Simulation summary

With DFT (PBEsol), we obtain for Pb3Mg3Se2Te4 in P3m1 (with the lattice vectors of Mg3Cd3Se2Te4) a mean distance to the nearest neighbour of 2.742 Å and a mean distance from the Pb site to its 4 nearest neighbours of 2.961 Å.

Calculations on Ge31Ga11Se58 glass with r²SCAN+rVV10 (remark: a learned potential made the glass) yield an electronic dielectric constant of 8.28 and a static dielectric constant of 14.3.

With DFT (PBEsol), we obtain for AlAg2Cu in I4/mmm a calculated band gap of 0.00 eV.

With r2SCAN meta-GGA, we obtain for TaMg2N3 in Cmc2_1 (for T = 300 K) a lattice thermal conductivity (a) of 31 W/(m K), a lattice thermal conductivity (b) of 32 W/(m K) and a lattice thermal conductivity (c) of 38 W/(m K).

With r²SCAN+U shifted to the HSE06 gap, we obtain for iron(II) selenate (FeSeO4) in Cmcm a calculated onset above band gap of 0.87 eV, an onset of direct absorption at 10 per μm of 5.13 eV, a direct absorption at 589 nm of 0.00 per μm and an efficiency of an ideal solar cell 0.5 μm thick by direct absorption of 2.1 %.

Experiment gives Ca2N (R-3m) a bulk modulus of 45 GPa (synchrotron powder XRD in a diamond-anvil cell at room temperature). With LAK, we obtain for dicalcium nitride (Ca2N) in R-3m a bulk modulus of 37 GPa.

With DFT (PBEsol), we obtain for NbMo2AlC2 in P63/mmc a bulk modulus of 237 GPa.

Experiment gives KAgCO3 (phase not stated) a density of 3.769 g/cm³. Calculations on potassium silver carbonate (KAgCO3) in Pcca with r2SCAN meta-GGA yield an energy above hull of 0.0 meV/atom, a cohesive energy of 4.73 eV/atom and a density of 3.99 g/cm³.

Calculations on Cr2TaB6 in P6/mmm with r2SCAN meta-GGA yield a volume of 8.4 Å³/atom.

With r²SCAN+rVV10, we obtain for Np3TlCs3Se8 in R-3m a formation energy of -1.48 eV/atom.

Calculations on the (111) surface of Cs2HfI6 in Fm-3m (ending in CsI3 over Hf, from the bulk band edges) with r²SCAN+rVV10 yield a surface ionization energy of 5.75 eV.

Calculations on a rhombohedral NaScO2(10-14)/monoclinic Zn2V2O7(021) heterostructure with r²SCAN+rVV10 with HSE06 band edges yield a valence offset (film less substrate) of 1.25 eV and a conduction offset (film less substrate) of 3.58 eV.

With DFT (PBEsol), we obtain for InBSb2 in R3m a density of states within about 0.2 eV of the Fermi level of 0.230 states/eV per atom and a mean Fermi velocity of 4.695 10⁵ m/s.

With r2SCAN meta-GGA, we obtain for monoclinic praseodymium scandium borate (for T = 300 K) a lattice thermal conductivity of 3.2 W/(m K), an isotopically pure lattice thermal conductivity of 3.2 W/(m K), a lattice thermal conductivity in 100 nm grains of 2.8 W/(m K), a lattice thermal diffusivity of 1.3 mm²/s, an isochoric heat capacity of 2.39 MJ/(m³ K) and a heat capacity weighted anharmonic linewidth percent of frequency of 2.0.

Calculations on MnKBrCl2 in P4/mmm with r²SCAN+U+rVV10 yield a nearest neighbours (Mn–Cl) of 2.50 Å, a nearest neighbours (Mn–Br) of 2.68 Å and a nearest neighbours (K–Br) of 3.53 Å.

Calculations on a FeCa4N4(101) slab in Ibca (top layer half a plane of N, then CaN, from the bulk band edges) with HSE06 hybrid DFT yield a surface ionization energy of 3.40 eV.

Calculations on La2Te2S in Cmc2_1 (for T = 600 K) with r²SCAN+rVV10 yield a cubic forces at classical thermal displacements percent of harmonic of 27, a four phonon percent of heat carrying phonons scattering of 12 and a tunnelling percent of conductivity of 14.

Calculations on Mo2ZnBaO8 in P-3m1 with HSE06 hybrid DFT yield a calculated least direct gap of 5.77 eV and a calculated band gap with spin-orbit coupling of 5.73 eV.

With r2SCAN meta-GGA, we obtain for HoBi(AsO4)2 in I-4m2 an electron mass (in the ab plane) of 0.46 m_e and an electron mass (along c) of 1.4 m_e.

With r2SCAN meta-GGA, we obtain for a V4CaO10(011) slab in Pmm2 (top layer half a plane of O, then VO and O and, on the other side, top layer O, then O, O, V, V, half a plane of O and O) a mean surface energy of 0.53 J/m² and a mean tensile surface stress averaged over directions of 0.3 N/m.

With r²SCAN+rVV10 and r²SCAN, we obtain for Ba4TeSe2S in Imma an electron Frohlich coupling of 2.11, an electron polaron binding of 48 meV, an electron polaron mass of 0.63 m_e, a hole Frohlich coupling of 2.61, a hole polaron binding of 59 meV and a hole polaron mass of 1.1 m_e.

Calculations on TaLiN2 in I-42d (with the lattice vectors of LiVN2) with SOGGA11 yield a mean electronic relative permittivity of 6.604, a long-wavelength refractive index (mean over directions) of 2.570 and a birefringence (extraordinary less ordinary index) of 0.147.

With r²SCAN+rVV10, we obtain for SbOSe in C2 (at 300 K) a lattice thermal conductivity of 2.0 W/(m K), an isotopically pure lattice thermal conductivity of 2.0 W/(m K), a lattice thermal conductivity in 100 nm grains of 1.6 W/(m K), a lattice thermal diffusivity of 1.2 mm²/s, an isochoric heat capacity of 1.73 MJ/(m³ K) and a heat capacity weighted anharmonic linewidth percent of frequency of 2.5.

With r²SCAN+U+rVV10, we obtain for NiAg6Br12 in R-3 an elastic constant (C15) of 1.6 GPa.

With SevenNet-0 (machine-learned potential), we obtain for GaPt2Mn in P4/mmm (remark: not the ground state) a lowest optical phonon at the zone centre (negative if imaginary) of 34.89 cm⁻¹.

With r2SCAN meta-GGA, we obtain for Cs4(HSeO4)(HSO4)3 in P1 a field gradient Vzz (Se) of 10.8 ×10²¹ V/m² and a field gradient's asymmetry (Se) of 0.31.

With PET-OMAD-S (machine-learned potential), we obtain for TiHfN2S in I4mm ((001) biaxial strain, ε = +0.5%) a lowest optical phonon at the zone centre (negative if imaginary) of 61.64 cm⁻¹.

With r²SCAN+rVV10, we obtain for P4/mmm TiAlN2(001) [rock salt (100)] on I-42d ZnSnAs2(100) (remark: this method failed a lab check: work of separation) a work of separation of 1.63 J/m².

With r²SCAN with spin–orbit coupling, we obtain for PtFe3 in I4/mmm an orbital moments (spins along c, Pt) of 0.092 μB and an orbital moments (spins along a, Pt) of 0.106 μB.

With r²SCAN+rVV10, we obtain for C10H16CoN2O4S4 in P2_1/c a quadrupole coupling size (Co) of 147 MHz and a highest NQR line (Co) of 30.1 MHz.

Calculations on Al2YbSi2 in P-3m1 with r2SCAN meta-GGA yield a states at the Fermi level of 0.39 per eV per atom.

Calculations on PtPd3Si2 in Pmc2_1 with r2SCAN meta-GGA yield a resistivity times mean free path along worst axis of 33.5 ×10⁻¹⁶ Ω m².